First-principles data

formula; space group; system; method; result; measured
tetragonal CuPS₃; #136; -; r²SCAN; "lattice constant a 5.318 Å; unit cell dimension c 14.91 Å; density 3.005 g/cm^3; average distance from each atom to its closest neighbor 2.094 Å; shortest bond length from Cu to its first coordination sphere 2.284 Å; d_max from Cu to its first coordination shell 2.284 Å"; a = 5.256, c = 15.066 Å (X-ray diffraction)
In4GaP3Sb2; R3m; at 4 GPa; r²SCAN; "lattice constant a 4.199 Å; unit cell dimension c 52.16 Å; density 5.413 g/cm^3; average distance from each atom to its closest neighbor 2.538 Å; shortest bond length from Sb to its first coordination sphere 2.596 Å; d_max from Sb to its first coordination shell 2.758 Å"; -